At the r2SCAN meta-GGA level, trigonal Li7Si2 (P-3m1) shows a total magnetic moment per atom of 0.00 μB per atom.

According to r2SCAN+rVV10, Ba2PdUO6 (C2/m) has a mass density of 7.48 g/cm^3 and a cohesive energy of the solid of 6.02 eV per atom.

At the DFT (PBEsol) level, cubic Y2TlAg (Fm-3m) shows a computed VBM–CBM gap of 0.00 eV.

At the PET-OMat-S (machine-learned potential) level, trigonal TiNbC (P3m1) (remark: doubtful: the cell is unstable against strain in DFT) shows a VRH shear modulus G of 58.48 GPa, an E_Hill of 157.0 GPa, a second-order elastic constant C11 of 336.4 GPa, a second-order elastic constant C12 of 86.19 GPa, a second-order elastic constant C13 of 83.34 GPa and a second-order elastic constant C33 of 312.5 GPa.

At the r2SCAN+rVV10 level, Zn2P2S6 (C2) shows a computed VBM–CBM gap of 2.74 eV. Experiment gives Zn2P2S6 (C2/m) a band gap of 3.5 eV.

At the HSE06@PBE level, LiBaBi (P63/mmc) (on the lattice of LiBaSb) shows a computed minimum direct energy gap of 1.097 eV.

At the DFT (PBEsol) level, cubic Ni3TlN (Pm-3m) shows a mass density of 11.47 g/cm^3 and an electronic DOS g(EF) of 0.43 per eV per atom.

According to r2SCAN meta-GGA, hexagonal LiSc2NbC2 (P6_3/mmc) has a maximum on-site magnetic moment of 0.11 Bohr magnetons, a μ0M of 0.10 T, a Fermi-level spin polarization magnitude of 26 % and a magnetic energy difference ΔE = E_other − EFM (lowest-energy other order) of 8 meV per magnetic atom.

At the r2SCAN+U level, orthorhombic Cs2FeO3 (Cmcm) shows a mass density of 5.29 g/cm^3.

According to r2SCANh, monoclinic Bi2TaO5Br (C2/m) has a ΔEf of -1.83 eV per atom.

At the PBEsol with the coupling to phonons level, LaCuSi3 (I4mm) shows a γ of 7.85 mJ/(mol K²).

At the r2SCAN meta-GGA level, trigonal TiRuCN (P3m1) shows an average DOS within approximately ±0.2 eV of the Fermi level of 0.169 states/eV per atom, an average Fermi velocity of 5.978 10⁵ m/s, a polarization-averaged intraband plasma energy of 3.816 eV, an unscreened plasma energy in the basal plane of 4.487 eV, an intraband plasma frequency ωp (E ∥ c) of 1.847 eV and an orientation-averaged ρλ product of 23.05 10⁻¹⁶ Ω m².

According to DFT (PBEsol), tetragonal CdZnS2 (P-4m2) (at p = 0.5 GPa) has a length of lattice vector a of 3.922 angstrom, a length of lattice vector c of 5.645 angstrom, a mass density of 4.625 g/cm^3, a ⟨dNN⟩ of 2.377 angstrom, a shortest bond length from S to its first coordination sphere of 2.334 angstrom and a longest S bond length in the first coordination shell of 2.505 angstrom.

At the PBEsol+DMFT at 600 K, paramagnetic level, tetragonal RuOCl3 (P4_2/mnm) (double counting: following, kelvin: 600) shows a paramagnetic DMFT band gap of 0.0 eV, a mass enhancement m*/m from DFT+DMFT of 1.5, a linear specific-heat coefficient γ (DMFT, per f.u.) of 12.5 mJ/(mol K²), a largest long-lived local moment along one axis in paramagnetic DMFT of 0.6 Bohr magnetons and a largest equal-time local moment along one axis in DMFT of 1.77 Bohr magnetons.

According to r2SCAN+U, monoclinic Ca4FeO5 (Cm) has a ΔEf of -2.90 eV per atom.

At the r2SCAN+rVV10 level, cubic AcReN3 (Pm-3m) shows a mass density of 11.97 g/cm^3, a ΔE vs. competing phases of -143 meV per atom, a cohesive energy of the solid of 6.25 eV per atom and an electronic DOS g(EF) of 0.20 per eV per atom.

According to r2SCAN meta-GGA, tetragonal Li2AgH2 (I4/mmm) has a mass density of 4.12 g/cm^3, a ΔE vs. competing phases of 149 meV per atom, a cohesive energy of the solid of 2.37 eV per atom and an electronic DOS g(EF) of 0.13 per eV per atom.

According to r2SCAN+U, TlMnSbO5 (P1) has a mass density of 6.17 g/cm^3 and an electronic DOS g(EF) of 0.074 per eV per atom.

At the r2SCAN+rVV10 level, orthorhombic Cs2HfTe3 (Cmcm) shows a volume per atom of 51.2 Å³ per atom.

According to DFT (PBE), rock-salt CsBr (remark: without LO-TO splitting) has an ω_max(Γ) of 64 cm^-1. As measured, CsBr (Pm-3m) has a highest zone-centre phonon of 76.39 cm⁻¹ (measured phonon dispersion).

At the r2SCAN meta-GGA level, NbO2 (C2/m) (+1.2% biaxial strain in the (100) plane) shows an energy relative to the unstrained structure of 2.629 meV per atom and an average in-plane normal stress (+ tensile, − compressive) of 2.838 GPa.

According to PET-OMat-S+D3(BJ) (machine-learned potential), an ultrathin sheet of rhombohedral PbCdTe2 (R3m) (number of layers: 1) has a cleavage energy Ecl of 0.32 J/m2.

At the DFT (PBEsol) level, monoclinic SiO2 (Cc) (at p = 9 GPa) (remark: doubtful: the cell isn't fully relaxed; without LO-TO splitting) shows an ω_max(Γ) of 1272 cm^-1. Experimentally, SiO2 (P42/mnm) at ambient pressure has a highest zone-centre phonon of 966.2 cm⁻¹ (Raman).

According to r2SCAN meta-GGA, hexagonal Al3BC (P6_3/mmc) has a mass density of 2.80 g/cm^3, a ΔE vs. competing phases of 167 meV per atom, a cohesive energy of the solid of 4.95 eV per atom and an electronic DOS g(EF) of 0.11 per eV per atom.

According to r2SCAN meta-GGA, orthorhombic CuCoMnSe4 (Imma) has a mass density of 6.21 g/cm^3, a ΔE vs. competing phases of 17 meV per atom, a cohesive energy of the solid of 3.63 eV per atom and an electronic DOS g(EF) of 0.30 per eV per atom.

According to DFT (PBE), HfVGe (I4/mmm) has a mass density of 10.02 g/cm^3, a ΔE vs. competing phases of 13 meV per atom, a cohesive energy of the solid of 5.78 eV per atom and an electronic DOS g(EF) of 0.51 per eV per atom.

According to r2SCAN meta-GGA, ZrSiS (P4/nmm) has a line resistivity at 8 nm linewidth and 300 K (square cross-section, r2SCAN) of 60.2 μΩ·cm.

According to r2SCAN meta-GGA, RbMnCrSe2 (I-4m2) has a ΔEf of -1.00 eV per atom.

At the r2SCAN meta-GGA level, cubic Co2Zn3 (P4_132) shows a mass density of 8.40 g/cm^3, a ΔE vs. competing phases of -21 meV per atom, a cohesive energy of the solid of 2.84 eV per atom and an electronic DOS g(EF) of 0.46 per eV per atom.

At the r2SCAN meta-GGA level, tetragonal Hf2Nb2C3 (P4/mmm) shows a mass density of 10.28 g/cm^3, a ΔE vs. competing phases of 197 meV per atom, a cohesive energy of the solid of 7.60 eV per atom and an electronic DOS g(EF) of 0.70 per eV per atom.

At the PBE0 level, zinc-blende GaN shows a computed minimum direct energy gap of 3.332 eV. Experimentally, it has a band gap of 3.3 eV (zincblende, extrapolated to 0 K).

According to PET-OMAD-S (machine-learned potential), B2 CoAl (Pm-3m) (at p = 12 GPa) has a volume per atom of 10.6 Å³ per atom.